{"formula": "K₃AgNi₂F₉", "sg": "C2/m, #12", "xc": "r2SCAN+U", "effective mass of holes in a direction inclined at 2° to [101̄] [m_0]": 0.94, "effective mass of holes in a direction inclined at 22° to [101] [m_0]": 5.5, "hole effective mass along b [m_0]": 8.8}
{"formula": "C₂₆H₃₄N₄", "sg": "P1̄, #2", "xc": "r2SCAN+rVV10", "effective mass of holes in a direction inclined at 10° to [11̄0] [m_0]": 1.3, "hole effective mass at 22 degrees from the crystallographic a direction [m_0]": 1.5}
{"formula": "SrAgF₅", "sg": "C2/c, #15", "xc": "DFT-r2SCAN", "mh* (⊥ bc plane) [m_0]": 1.0, "hole mass parallel to the c-axis [m_0]": 2.1, "hole effective mass along b [m_0]": 18}
{"formula": "Bi2Se3", "sg": "R-3c", "xc": "r2SCAN+rVV10", "hole eff. mass (ab plane) [m_0]": 0.25, "hole mass parallel to the c-axis [m_0]": 0.36, "lab value": "Bi2Se3 (R-3m): hole mass 0.24 m_e (in the basal plane, magneto-transport), hole mass 0.125 m_e"}
{"formula": "C₁₀H₇NS", "sg": "P1̄, #2", "xc": "r2SCAN+rVV10", "hole effective mass along b [m_0]": 3.3, "effective mass of holes in a direction inclined at 16° to [11̄1] [m_0]": 9.2, "effective mass of holes in a direction inclined at 18° to [101̄] [m_0]": 18}
{"formula": "SrBi₂O₆", "sg": "P6₃/mcm, #193", "xc": "DFT-r2SCAN", "hole eff. mass (ab plane) [m_0]": 3.7, "hole mass parallel to the c-axis [m_0]": 1.1}
{"formula": "KAgMgF4", "sg": "I4mm", "xc": "DFT-r2SCAN", "hole eff. mass (ab plane) [m_0]": 3.0}
{"formula": "Cs2PtCl4", "sg": "P4/mmm", "xc": "r2SCAN+rVV10", "hole eff. mass (ab plane) [m_0]": 21, "hole mass parallel to the c-axis [m_0]": 11}
{"formula": "KTP-type thallium titanyl phosphate", "xc": "DFT-r2SCAN", "hole effective mass along a [m_0]": 1.8, "hole effective mass along b [m_0]": 2.0, "hole mass parallel to the c-axis [m_0]": 5.5}
{"formula": "Li₃AgS₂", "sg": "Ibam, #72", "xc": "DFT-r2SCAN", "hole mass parallel to the c-axis [m_0]": 0.36, "hole effective mass along a [m_0]": 0.94, "hole effective mass along b [m_0]": 1.0}
{"formula": "CuScOSe", "sg": "P222₁, #17", "xc": "DFT-r2SCAN", "hole mass parallel to the c-axis [m_0]": 0.76, "hole effective mass along a [m_0]": 1.0, "hole effective mass along b [m_0]": 3.4}
{"formula": "FrCrTe₂", "sg": "R3m, #160", "xc": "r2SCAN+rVV10", "hole eff. mass (ab plane) [m_0]": 0.64}